Measured properties

| formula | volume of the conventional unit cell [Å³], experimental |
|---|---|
| C8H20Br2CoO6 (P-1, Z = 1, 173 K, diffraction) | 362.8 |
| La13V7Se16O15 (Cmc21, 204 atoms per cell, 293 K, diffraction) | 3903 |
| GdVO4 (I41/amd, 24 atoms per cell, 293 K, diffraction) | 332.5 |
| AsSe (P21/c, Z = 16, diffraction) | 852 |
| SrTiO3 (Pm-3m, Z = 1) | 59.59 |
| NiS2 (Pa-3, 12 atoms per cell) | 184 |
| Na2B4O7 (P-1, Z = 6, 298 K, diffraction) | 791 |
| NaErO2 (C2/c, Z = 8, diffraction) | 430.9 |
| Ru2Zr (C14, P63/mmc, Z = 4) | 194.9 |
| Na2MoH2O3F4 (P212121, 48 atoms per cell, 173 K, diffraction) | 598.9 |
| ScFe2 (C14 MgZn2 type, P63/mmc, 12 atoms per cell, polycrystal, X-ray diffraction) | 171.9 |
| ZnCu2Ni (P4/mmm, Z = 1, diffraction) | 48.03 |